According to DFT (PBEsol), the Ag2 Ga2 S1 Se3 (100) surface (C2, monoclinic) (16.3 Å thick film) has a calculated minimum direct band gap of 1.119 eV.

At the DFT (PBEsol) level, In1 Pd4 Sc2 Zn1 (R-3m, rhombohedral) (biaxial ε<sub>∥</sub> = +0.75%, (11-20) plane) shows a DOS within ~0.2 eV of E<sub>F</sub> of 0.542 states/eV per atom, an energy relative to the unstrained structure of 1.099 meV/atom and a mean in-plane stress σ<sub>∥</sub> (positive = tensile) of 1.506 GPa.

According to DFT (r2SCAN), a neutral Y-on-Mg antisite (site 2 of 2) in CaMg6Y (P4/mmm) (32-atom cell) has a mean outward displacement of first-shell atoms from the defect site of 0.045 angstrom and a displacement d<sub>max</sub> of the most displaced host atom of 0.083 angstrom.

According to DFT (r2SCAN), Ba1 La2 Se3 (P-3m1, trigonal) has a DOS within ~0.2 eV of E<sub>F</sub> of 0.442 states/eV per atom, an isotropic shear modulus μ (Hill approximation) of 31.43 GPa, a Young's modulus (Voigt–Reuss–Hill average) of 80.08 GPa, a c<sub>11</sub> of 97.90 GPa, a c<sub>12</sub> of 31.91 GPa and a c<sub>13</sub> of 45.73 GPa.

According to DFT (r2SCAN), L1₁-ordered PtCu has a (ρλ)_ab of 6.788 10⁻¹⁶ Ω m² and an out-of-plane (c-axis) ρλ product of 15.48 10⁻¹⁶ Ω m².

According to DFT (r2SCAN), Au4 La1 (I4/mmm, tetragonal) has a ratio of absorption cross-section to particle volume for a small sphere suspended in water at wavelengths of 400 to 700 nm of 26 μm²/μm³ and a ratio of absorption cross-section to particle volume for a small sphere suspended in water at wavelengths of 700 to 1350 nm of 5.6 μm²/μm³.

At the r²SCAN+rVV10 level, As2 La6 Sb3 Te1 (C2/m, monoclinic) shows an orbital-resolved DOS at E<sub>F</sub> for La 5d (eV⁻¹ per La atom) of 0.33, an orbital-resolved DOS at E<sub>F</sub> for La 4f (eV⁻¹ per La atom) of 0.041, an orbital-resolved DOS at E<sub>F</sub> for Sb 5s (eV⁻¹ per Sb atom) of 0.001, an orbital-resolved DOS at E<sub>F</sub> for Sb 5p (eV⁻¹ per Sb atom) of 0.062, an orbital-resolved DOS at E<sub>F</sub> for As 4s (eV⁻¹ per As atom) of 0.001 and an orbital-resolved DOS at E<sub>F</sub> for As 4p (eV⁻¹ per As atom) of 0.048.

According to hybrid DFT (HSE06), Br4 Pu1 Sc1 (P-1, triclinic) has a calculated smallest direct gap of 0.88 eV.

According to DFT-LDA, C<sub>4</sub>H<sub>12</sub>Cl<sub>6</sub>O<sub>4</sub>Ta<sub>2</sub> (P-1, triclinic) has a calculated bandgap energy of 3.23 eV.

At the DFT (r2SCAN) level, Al2 Mg1 O6 Ti1 (R3, rhombohedral) shows a m<sub>n</sub>* parallel to the (001) plane of 5.3 m₀ and an effective electron mass in the c direction of 26 m₀.

At the r²SCAN+rVV10 level, P63/mmc Ru(0001) on I41md TaP(001), fit 2 shows a closest atomic contact across the interface of 2.59 angstrom and a junction contact potential of 0.620 eV.

According to AM05, Ge1 O1 Sr3 (Imma, orthorhombic) has a volume of 25.4 Å³/atom. Measurements on Ge1 O1 Sr3 (Pnma) find a volume of 25.73 Å³/atom (diffraction).